{"compound": "Fe5Zn", "space_group": "Cmmm, No. 65", "method": "PBEsol", "length of lattice vector a [Å]": 3.966, "b [Å]": 11.85, "c-axis length [Å]": 2.879, "mass per unit volume [g cm⁻³]": 8.459, "mean nearest-neighbour (NN) spacing [Å]": 2.424, "shortest interatomic distance [Å]": 2.419}
{"compound": "Ca3MgS4", "space_group": "Cmmm", "method": "HSE06", "length of lattice vector a [Å]": 7.891, "b [Å]": 11.17, "c-axis length [Å]": 3.947, "mass per unit volume [g cm⁻³]": 2.604, "mean nearest-neighbour (NN) spacing [Å]": 2.753}
{"compound": "PbSiO3", "space_group": "P2/c, No. 13", "method": "revPBE", "length of lattice vector a [Å]": 11.618, "b [Å]": 7.291, "c-axis length [Å]": 13.421, "beta [°]": 119.65, "measured": "a = 11.195, b = 7.037 Å (single crystal, single-crystal X-ray diffraction, on the paper's own axes)"}
{"compound": "TiMo3S5Se3", "space_group": "Cm, No. 8", "method": "r2SCAN+D3(BJ)", "length of lattice vector a [Å]": 25.41, "b [Å]": 3.248, "c-axis length [Å]": 5.667}
{"compound": "MgCdSSe", "space_group": "Pmm2, No. 25", "system": "at 0.5 GPa", "method": "r2SCAN", "length of lattice vector a [Å]": 4.162, "b [Å]": 4.182, "c-axis length [Å]": 5.848, "mass per unit volume [g cm⁻³]": 4.043, "mean nearest-neighbour (NN) spacing [Å]": 2.505, "minimum first-shell distance around Mg [Å]": 2.456}
{"compound": "Sr2Pd2Al", "space_group": "Fdd2, No. 43", "system": "(001) biaxial strain, ε = -1%", "method": "r2SCAN", "length of lattice vector a [Å]": 10.31, "b [Å]": 15.54, "c-axis length [Å]": 6.106, "mass per unit volume [g cm⁻³]": 5.635, "mean nearest-neighbour (NN) spacing [Å]": 2.781, "minimum first-shell distance around Pd [Å]": 2.528, "measured": "Sr2Pd2Al (Fdd2): a = 10.415, b = 15.582, c = 6.044 Å (293 K, diffraction, on the paper's own axes)"}
{"compound": "hexagonal TiB2", "method": "r2SCANh", "length of lattice vector a [Å]": 3.018, "c-axis length [Å]": 3.214, "measured": "a = 3.03, c = 3.23 Å (AlB2 type)"}
{"compound": "K2SiO3", "space_group": "P21/c, No. 14", "method": "MS2", "length of lattice vector a [Å]": 6.263, "b [Å]": 12.819, "c-axis length [Å]": 15.724, "beta [°]": 107.30}
{"compound": "CrFe2AlC", "space_group": "P4/mmm", "system": "Co substituting for Fe, 1 in 12", "method": "r2SCAN", "length of lattice vector a [Å]": 3.782, "c-axis length [Å]": 3.877, "⟨d⟩ from the doped site to its 2 NNs [Å]": 1.884, "per-atom volume change ΔV/V_0 [%]": -0.833}
{"compound": "corundum-type Ti2O3", "space_group": "R-3c, No. 167", "method": "BEEF-vdW", "length of lattice vector a [Å]": 5.128, "c-axis length [Å]": 13.977, "measured": "a = 5.148, c = 13.63 Å (corundum type)"}
{"compound": "wurtzite CuH", "method": "HSE06", "length of lattice vector a [Å]": 2.866, "c-axis length [Å]": 4.565, "measured": "a = 2.893, c = 4.614 Å (wurtzite)"}
{"compound": "AgCu2PS4", "space_group": "Pmn21, No. 31", "system": "Sb_P center, 1 of 4 replaced", "method": "r2SCAN", "length of lattice vector a [Å]": 7.681, "b [Å]": 6.365, "c-axis length [Å]": 6.234, "⟨d⟩ from the doped site to its 4 NNs [Å]": 2.381, "per-atom volume change ΔV/V_0 [%]": 3.170}
{"compound": "rock-salt SrO", "space_group": "Fm-3m", "method": "vdW-DF-cx", "length of lattice vector a [Å]": 5.136, "measured": "a = 5.15 Å (rock salt)"}
{"compound": "L21 Ru2VSi", "method": "optB88-vdW", "length of lattice vector a [Å]": 5.938}
{"compound": "TiMn2S6", "space_group": "C2/m, No. 12", "method": "rev-vdW-DF2", "length of lattice vector a [Å]": 14.75, "b [Å]": 3.306, "c-axis length [Å]": 7.027, "mass per unit volume [g cm⁻³]": 3.569, "mean nearest-neighbour (NN) spacing [Å]": 2.332, "lattice angle β of the conventional cell [°]": 108.1}
{"compound": "Sc2Co", "space_group": "I4/mcm", "method": "BLYP", "length of lattice vector a [Å]": 6.321, "c-axis length [Å]": 5.744, "measured": "a = 6.375, c = 5.616 Å (CuAl2 type)"}
{"compound": "BaSeS", "space_group": "Cmcm", "method": "r2SCAN+D3(BJ)", "length of lattice vector a [Å]": 4.366, "b [Å]": 19.06, "c-axis length [Å]": 4.361}
{"compound": "Al5C3N", "space_group": "P63mc, No. 186", "system": "(0001) biaxial strain, ε = +2%", "method": "r2SCAN", "length of lattice vector a [Å]": 3.355, "c-axis length [Å]": 21.55, "mass per unit volume [g cm⁻³]": 2.924, "mean nearest-neighbour (NN) spacing [Å]": 1.936, "minimum first-shell distance around Al [Å]": 1.840, "longest Al bond length in the first coordination shell [Å]": 2.112, "measured": "unstrained Al5C3N (E9_4, P63mc): a = 3.285, c = 21.65 Å; unstrained Al5C3N (P63mc): density = 3.039 g/cm³ (X-ray density, X-ray diffraction)"}
{"compound": "SnGe3Si3", "space_group": "Cm, No. 8", "system": "Al_Si center (site 5 of 6), 1 of 18 replaced", "method": "r2SCAN", "length of lattice vector a [Å]": 6.980, "b [Å]": 4.029, "c-axis length [Å]": 23.20, "⟨d⟩ from the doped site to its 4 NNs [Å]": 2.479, "per-atom volume change ΔV/V_0 [%]": 0.286}
{"compound": "Ta5Ga6", "space_group": "Cmmm, No. 65", "system": "at 10 GPa", "method": "r2SCAN", "length of lattice vector a [Å]": 4.350, "b [Å]": 27.52, "c-axis length [Å]": 2.816, "mass per unit volume [g cm⁻³]": 13.04, "mean nearest-neighbour (NN) spacing [Å]": 2.581, "minimum first-shell distance around Ga [Å]": 2.373}
{"compound": "BeZnTe2", "space_group": "Pmn21, No. 31", "system": "-1.2% [001] uniaxial strain", "method": "r2SCAN", "length of lattice vector a [Å]": 4.171, "b [Å]": 8.370, "c-axis length [Å]": 5.812, "mass per unit volume [g cm⁻³]": 5.395, "mean nearest-neighbour (NN) spacing [Å]": 2.489, "minimum first-shell distance around Be [Å]": 2.443}
{"compound": "WIr8", "space_group": "I4/mmm, No. 139", "system": "Ag_Ir center (next to 11 Ir and 1 W), 1 of 24 replaced", "method": "r2SCAN", "length of lattice vector a [Å]": 8.204, "c-axis length [Å]": 3.861, "⟨d⟩ from the doped site to its 12 NNs [Å]": 2.781, "per-atom volume change ΔV/V_0 [%]": 0.635}
{"compound": "scheelite-type SrMoO4", "space_group": "I41/a", "method": "PBEsol", "length of lattice vector a [Å]": 5.385, "c-axis length [Å]": 11.907, "measured": "a = 5.371, c = 11.964 Å (tetragonal)"}
{"compound": "GaNbO4", "space_group": "F-43m, No. 216", "method": "r2SCAN", "length of lattice vector a [Å]": 8.431, "mass per unit volume [g cm⁻³]": 2.512, "mean nearest-neighbour (NN) spacing [Å]": 1.820}